ZrSnS3 (Pnma) | the study of doping limits (r2SCAN+rVV10, against HSE06's band edges) | p-type Fermi level limit above Ev 0.13 eV | n-type doping limit below the CBM -0.19 eV
GeLaO6Ta (P312, trigonal) | r2SCAN meta-GGA | magnetization M 0.0 μB/atom
CaCu5-type Fe5Th | DFT (PBE) | computed energy band gap 0.0 eV
BaAl2O(BO3)2 (R32) | r2SCAN+rVV10 | DOS effective mass of electrons mde 0.55 m0 | lightest principal electron mass 0.53 m0 | heaviest principal electron mass 0.56 m0 | CB to CB+1 separation ΔE at the CBM k-point 1.75 eV | valence-band DOS effective mass 16.54 m0 | effective hole mass mh* along the direction of smallest mass 3.73 m0
L12 LaSn3 (Pm-3m, cubic) | r2SCAN meta-GGA (remark: doubtful) | density of states N(E) averaged over approximately EF ± 0.2 eV 0.560 states/eV per atom | avg. Fermi velocity vF 6.575 10⁵ m/s
rocksalt BrCs | DFT (PBEsol) | arithmetic mean of the Voigt and Reuss shear moduli 5.67 GPa | isotropic Young's modulus in the Voigt–Reuss–Hill (VRH) scheme 14.79 GPa | C11 29.95 GPa | C12 3.93 GPa | C44 3.00 GPa [observed: BrCs (Pm-3m): shear modulus 8.6 GPa, Young's modulus 22 GPa]
Al4P3As (R3m) | DFT (PBEsol) | volume per atom 21 Å³ per atom
B3Ge2Li2NbO12 (I-4, tetragonal) | r2SCAN meta-GGA | density 3.56 g/cm3 | decomposition energy (negative if stable) 63 meV atom⁻¹ | crystal binding energy relative to isolated atoms 5.86 eV atom⁻¹
B1 NSc | SevenNet-l3i5 (machine-learned potential) | volume per atom 11 Å³ per atom [observed: volume 11.46 Å³/atom (diffraction)]
Cu5GaZn2 (I4/mmm, tetragonal) | r2SCAN meta-GGA | density 8.74 g/cm3 | crystal binding energy relative to isolated atoms 3.24 eV atom⁻¹ | density of states at the Fermi level 0.246 per eV per atom
Cl6MnNiTl2 (P4/mmm, tetragonal) | r2SCAN+U fit to orders | magnon band width W_mag (fit to spin configurations) 116 meV | θCW (fit to energies of magnetic configurations) -251 K | magnon velocity vm by energy-mapping analysis 14.1 km s⁻¹ | mean-field Néel temperature T_N from energy mapping 366 K
tetragonal C2Y (I4/mmm, tetragonal) | MACE-MPA-0 (machine-learned potential) | frequency of the lowest Γ-point optical mode (negative values denote imaginary frequencies) 282.8 1/cm
PbSrTl2 (P4/mmm, tetragonal) | DFT (PBEsol) | density 9.95 g/cm3 | density of states at the Fermi level 0.65 per eV per atom
BaHgIn (Imm2, orthorhombic) | r2SCAN meta-GGA | density 7.81 g/cm3 | crystal binding energy relative to isolated atoms 2.26 eV atom⁻¹ | density of states at the Fermi level 0.427 per eV per atom
NbO6Ra2Tl (Fm-3m, cubic) | HSE06 hybrid DFT | computed energy band gap 3.5 eV
F3O8P2V2 (I4mm, tetragonal) | r2SCAN+U | density 2.70 g/cm3 | decomposition energy (negative if stable) 42 meV atom⁻¹